Q: What does a calculation of Ce³⁺'s light (r²SCAN+U ΔSCF and a learned potential's force constants) give for monoclinic Ba2MgO3 [C2/c, #15]?
A: The width of each of the two Ce³⁺ emission bands at room temperature is 365 meV.